DFT results

Calculations on Li in Im-3m with DFT-PBEsol yield a volume of 20 Å³/atom. In the lab, it shows a volume of 21.63 Å³/atom (293 K, diffraction).

Calculations on Bi2SeS2 in R-3m with hybrid DFT (HSE06) yield a calculated band gap of 1.4 eV.

Calculations on Cs2IrOCl5 in Cmcm with r2SCAN+rVV10 yield a formation energy of -1.5 eV/atom.

With PW91, we obtain for indium aluminum nitride (In₂AlN₃) in I-4m2 an electron effective mass of 0.08 m_e.

Calculations on tungsten vanadium carbide (WVC₂) in P-3m1 with LDA+SOC yield a volume of 10 Å³/atom.

With DFT (r2SCAN), we obtain for Cd₂STe in P3m1 an elastic constant C33 of 80.19 GPa, an elastic constant C44 of 12.51 GPa, a Poisson's ratio (Hill average) of 0.358, a longitudinal speed of sound in a polycrystal of 3.575 km/s, a transverse speed of sound in a polycrystal of 1.682 km/s and an elastic Debye temperature of 181.0 K.

With DFT-PBE, we obtain for LiBC (lithium borocarbide) in P6₃/mmc (-0.5% axial strain in the [1-100] direction) an energy relative to the unstrained cell of 0.416 meV/atom and a uniaxial stress, positive in tension of -3.169 GPa.

With GFN1-xTB (tight binding), we obtain for cubic boron monoarsenide in F-43m (-1.2% isotropic strain within the (111) plane) a volume of 13 Å³/atom. As measured, unstrained BAs (F-43m) has a volume of 13.63 Å³/atom (diffraction).

With PBE+D3(BJ), we obtain for a sheet of indium gallium selenide (InGaSe₂) in Cm (number of layers: 1) a cleavage energy of 0.3 J/m2.

Calculations on rubidium lanthanum vanadium oxide (RbLaV₂O₆) in P4/mmm with r2SCAN+U yield a largest atomic moment of 0.70 μB, a magnetisation of 0.00 T and a lead of parallel spins over the best other order of -24 meV per magnetic atom.

With PBE+D3(BJ), we obtain for the Cs₃BrI₂(100) surface in Cmmm (d_slab = 9.4 Å) (remark: doubtful: it includes the strain energy of another functional's geometry) a surface energy of 0.2 J/m2.

Calculations on SiSn in P-6m2 with PET-OMAD-S (machine-learned potential) yield a volume of 27 Å³/atom.

With PET-OMat-S (machine-learned potential), we obtain for ZrTiSiGe in Pmm2 (remark: without LO-TO splitting) a highest zone-center phonon of 355 cm-1.

With DFT-PBEsol, we obtain for calcium lutetium oxide (CaLu₂O₄) in Cmcm (remark: without LO-TO splitting) a highest zone-center phonon of 612 cm-1.

Calculations on scandium cobalt iridium boride (Sc₂CoIr₅B₂) in P4/mbm (double counting: fixed, kelvin: 600) with PBEsol+DMFT at 600 K with a fixed double counting yield a magnetic ions' share of the states at the poorer edge of the gap by DMFT, taken as 0 if there is no gap or a wide band sets it of 0.0 %.

With DFT (r2SCAN), we obtain for TaRuCo₂ intermetallic in P4/mmm a volume of 13 Å³/atom.